The ionization energy of fluorine is 17.42 eV.

The ionization energy of the cesium atom is 3.89 eV.

The element gadolinium has an ionization energy of 6.15 eV.

The ionization energy of the bismuth atom is 7.29 eV.